DFT results

Formula & Symmetry & Method & Average volume per atom [Å3/atom] & measured \\
\hline
La2Mg4RhAg & Amm2 & r²SCAN & 24 & - \\
AgBeCl4 & I-4 & r2SCAN+rVV10 & 23 & - \\
ordered Zr0.5Ti0.5Ni2 & F-43m & r²SCAN & 13 & - \\
HfTiVTa2C5 & Pm & GGA-PBEsol & 11 & - \\
trigonal Mg3Sb2 & - & r²SCAN & 26 & volume 26.18 Å³/atom (diffraction) \\
AlTiS3 & R32 & r2SCAN+rVV10 & 18 & - \\
BeCdSe2 & Cm & mBEEF & 22 & - \\
NbVNiIr & Pmmm & r²SCAN & 14 & - \\
Cr2Rh9Pt & P-1 & r²SCAN & 14 & - \\
Rb5KCl6 & C2/m & r2SCAN+rVV10 & 34 & - \\
CuMg2InW4O16 & P2/c & HSE & 11 & - \\
LaZnAl2Si & Fmm2 & r2SCAN+SOC & 19 & - \\